Calculated properties

LaAl2Si2 in P-3m1, +1% biaxial strain in the (0001) plane by r2SCAN -> lattice parameter along the a axis 4.268 angstrom, unit-cell edge length c 6.989 angstrom, calculated density 3.751 g/cm3, nearest-neighbor distance averaged over all atoms 2.645 angstrom, shortest Si nearest-neighbour distance 2.525 angstrom, d_max from Si to its first coordination shell 2.542 angstrom
hexagonal iron germanide in P6/mmm by vdW-DF2 -> lattice parameter along the a axis 5.097 angstrom, unit-cell edge length c 4.208 angstrom [measured: a = 4.997 Å (hexagonal)]
HfRhAl in Pnma, Zn_Al, 1 in 8 by r2SCAN -> lattice parameter along the a axis 6.293 angstrom, unit-cell parameter b 4.279 angstrom, unit-cell edge length c 7.483 angstrom, mean dopant-site bond length (CN = 4) 2.602 angstrom, relative change in mean atomic volume -0.276 %
tetragonal SrNbO3 by r2SCAN -> lattice parameter along the a axis 5.683 angstrom, unit-cell edge length c 8.109 angstrom
mercury telluride in F-43m, at 2 GPa by r2SCAN -> lattice parameter along the a axis 6.481 angstrom, calculated density 8.007 g/cm3, nearest-neighbor distance averaged over all atoms 2.806 angstrom, shortest Hg nearest-neighbour distance 2.806 angstrom, d_max from Hg to its first coordination shell 2.806 angstrom, relative volume change -4.343 % [measured: HgTe (F-43m) at ambient pressure: density 8.17 g/cm³; HgTe (cF8, F-43m) at ambient pressure: a = 6.45 Å]
RhPt in P4/nmm by r2SCAN -> lattice parameter along the a axis 2.729 angstrom, unit-cell edge length c 7.793 angstrom
molybdenum phosphide in P3m1, In_Mo, 1 in 18 by r2SCAN -> lattice parameter along the a axis 3.266 angstrom, unit-cell edge length c 3.188 angstrom, mean dopant-site bond length (CN = 6) 2.601 angstrom, relative change in mean atomic volume 2.088 %
Y6RhIn2 in P-62m by r2SCAN -> lattice parameter along the a axis 8.644 angstrom, unit-cell edge length c 3.892 angstrom
bismuth copper oxyselenide in P4/nmm by LDA -> lattice parameter along the a axis 3.858 angstrom, unit-cell edge length c 8.816 angstrom [measured: a = 3.929, c = 8.929 Å (powder XRD)]
magnesium aluminate spinel, -1.2% uniaxial strain along [111] by r2SCAN -> lattice parameter along the a axis 8.065 angstrom, calculated density 3.603 g/cm3, nearest-neighbor distance averaged over all atoms 1.914 angstrom, shortest Al nearest-neighbour distance 1.910 angstrom, d_max from Al to its first coordination shell 1.919 angstrom, mean transverse strain ε_trans 0.240 % [measured: unstrained MgAl2O4 (Fd-3m): density 3.578 g/cm³ (single crystal); unstrained MgAl2O4 (fcc, Fd-3m): a = 8.08 Å (298 K)]
MgCdZn5O7 in R3m by PBEsol -> lattice parameter along the a axis 3.260 angstrom, unit-cell edge length c 56.62 angstrom, calculated density 5.502 g/cm3, nearest-neighbor distance averaged over all atoms 1.979 angstrom
GaPbIO6 in P312, -0.5% biaxial strain in the (0001) plane by r2SCAN -> lattice parameter along the a axis 5.128 angstrom, unit-cell edge length c 5.464 angstrom, calculated density 6.670 g/cm3, nearest-neighbor distance averaged over all atoms 1.972 angstrom, shortest Ga nearest-neighbour distance 1.979 angstrom, d_max from Ga to its first coordination shell 1.979 angstrom
Sr4CaB3N6 in Im-3m, C_N, 1 in 12 by r2SCAN -> lattice parameter along the a axis 7.633 angstrom, average distance from the dopant site to its nearest neighbor 1.425 angstrom, relative change in mean atomic volume 0.744 %
BiVCl6 in R-3, -2% uniaxial strain along [0001] by r2SCAN -> lattice parameter along the a axis 6.379 angstrom, unit-cell edge length c 16.98 angstrom, calculated density 3.934 g/cm3, nearest-neighbor distance averaged over all atoms 2.429 angstrom, shortest Bi nearest-neighbour distance 2.735 angstrom, d_max from Bi to its first coordination shell 2.735 angstrom
Be2SnGeP4 in I-4, -0.5% biaxial strain in the (001) plane by HSE06 -> lattice parameter along the a axis 5.258 angstrom, unit-cell edge length c 10.66 angstrom, calculated density 3.756 g/cm3, nearest-neighbor distance averaged over all atoms 2.230 angstrom, shortest Be nearest-neighbour distance 2.165 angstrom, d_max from Be to its first coordination shell 2.191 angstrom
Ca2Pt6Si in C2/m by PBEsol -> lattice parameter along the a axis 9.543 angstrom, unit-cell parameter b 5.531 angstrom, unit-cell edge length c 6.090 angstrom, calculated density 13.64 g/cm3, nearest-neighbor distance averaged over all atoms 2.532 angstrom, β angle of the conventional unit cell 104.4 °
V2Ru in I4/mmm, Os_Ru, 1 in 9 by r2SCAN -> lattice parameter along the a axis 2.962 angstrom, unit-cell edge length c 9.033 angstrom, mean dopant-site bond length (CN = 8) 2.593 angstrom, relative change in mean atomic volume 0.138 %
orthorhombic antimony triselenide in Pnma by HSE06 -> lattice parameter along the a axis 12.605 angstrom, unit-cell parameter b 3.975 angstrom, unit-cell edge length c 11.766 angstrom [measured: a = 11.788, b = 3.979, c = 11.635 Å (300 K, powder XRD, on the paper's own axes)]
K2Sb2SeTe3 in P1, Bi_Te (site 2 of 3), 1 in 12 by r2SCAN -> lattice parameter along the a axis 6.605 angstrom, unit-cell parameter b 6.751 angstrom, unit-cell edge length c 7.701 angstrom, mean dopant-site bond length (CN = 4) 3.432 angstrom, relative change in mean atomic volume 0.758 %
ordered GaP0.5Sb0.5 in P3m1 by r2SCAN -> lattice parameter along the a axis 4.082 angstrom, unit-cell edge length c 6.762 angstrom, calculated density 4.972 g/cm3, nearest-neighbor distance averaged over all atoms 2.443 angstrom, shortest P nearest-neighbour distance 2.369 angstrom, d_max from P to its first coordination shell 2.463 angstrom
KYIn2I6 in R3 by HSE06 -> lattice parameter along the a axis 8.626 angstrom, unit-cell edge length c 22.31 angstrom
MnPd6In in P4/mmm, Pb_In, 1 in 4 by r2SCAN -> lattice parameter along the a axis 3.963 angstrom, unit-cell edge length c 7.899 angstrom, mean dopant-site bond length (CN = 12) 2.849 angstrom, relative change in mean atomic volume 0.762 %
potassium hexafluorogermanate in P-3m1, +2.4% biaxial strain in the (0001) plane by PBEsol -> lattice parameter along the a axis 5.764 angstrom, unit-cell edge length c 4.584 angstrom, calculated density 3.334 g/cm3, nearest-neighbor distance averaged over all atoms 2.058 angstrom, shortest F nearest-neighbour distance 1.823 angstrom, d_max from F to its first coordination shell 1.823 angstrom [measured: unstrained K2GeF6 (P-3m1): a = 5.62, c = 4.65 Å (X-ray diffraction), density 3.32 g/cm³]
CsCl-type RuGa by MS2 -> lattice parameter along the a axis 2.991 angstrom [measured: a = 3.01 Å (CsCl type)]